Calculated properties

With PET-MAD-S 1.6 (machine-learned potential), we obtain for Mo2SiP (space group No. 187) an elastic constant C44 of 188.4 GPa, a Poisson's ratio (Hill) of 0.179, a speed of sound (longitudinal, polycrystalline) of 7.592 km/s, a vt (polycrystal) of 4.748 km/s and a Debye characteristic temperature from elastic data of 637.5 K. Calculations on hexagonal Na3Sb with PET-OMAD-S (machine-learned potential) yield an elastic constant C44 of 8.94 GPa, a Poisson's ratio (Hill) of 0.231, a speed of sound (longitudinal, polycrystalline) of 3.652 km/s, a vt (polycrystal) of 2.160 km/s and a Debye characteristic temperature from elastic data of 232.1 K. With PET-OMat-S (machine-learned potential), we obtain for ordered In0.2Ga0.6Al0.2P (space group No. 160) an elastic constant C44 of 38.79 GPa, a Poisson's ratio (Hill) of 0.250, an empirical Vickers hardness estimate of 6.578 GPa, a speed of sound (longitudinal, polycrystalline) of 5.841 km/s, a vt (polycrystal) of 3.373 km/s and a Debye characteristic temperature from elastic data of 398.2 K. With PET-OMAD-S (machine-learned potential), we obtain for defect chalcopyrite Ga2ZnSe4 an elastic constant C44 of 37.38 GPa, a Poisson's ratio (Hill) of 0.229, a speed of sound (longitudinal, polycrystalline) of 3.818 km/s, a vt (polycrystal) of 2.264 km/s and a Debye characteristic temperature from elastic data of 260.6 K. Calculations on In2BP3 (space group No. 119) with PET-OMAD-S (machine-learned potential) yield an elastic constant C44 of 40.96 GPa, a Poisson's ratio (Hill) of 0.309, an empirical Vickers hardness estimate of 5.628 GPa, a speed of sound (longitudinal, polycrystalline) of 5.410 km/s, a vt (polycrystal) of 2.844 km/s and a Debye characteristic temperature from elastic data of 348.7 K. Experimentally, CuGaTe2 (I-42d) has a longitudinal speed of sound of 3.98 km/s (roughly, by ultrasonic pulses), a transverse speed of sound of 2.115 km/s (polycrystal, ultrasonic pulse-echo) and a Debye temperature of 183 K (chalcopyrite). With PET-OMAD-S (machine-learned potential), we obtain for chalcopyrite CuGaTe2 (space group I-42d) an elastic constant C44 of 30.81 GPa, a Poisson's ratio (Hill) of 0.315, a speed of sound (longitudinal, polycrystalline) of 3.724 km/s, a vt (polycrystal) of 1.935 km/s and a Debye characteristic temperature from elastic data of 215.1 K. Experiment gives ZrN (Fm-3m) at ambient pressure a C44 of 138 GPa (295 K, neutron scattering), a Poisson's ratio of 0.26 and a Debye temperature of 515 K (calorimetric). Calculations on B1 ZrN (at 2.5 GPa) with PBEsol yield an elastic constant C44 of 121.2 GPa, a Poisson's ratio (Hill) of 0.259, a speed of sound (longitudinal, polycrystalline) of 8.152 km/s, a vt (polycrystal) of 4.650 km/s and a Debye characteristic temperature from elastic data of 677.7 K. With MACE-MPA-0 (machine-learned potential), we obtain for Sc5N4P (space group R-3m) an elastic constant C44 of 119.9 GPa.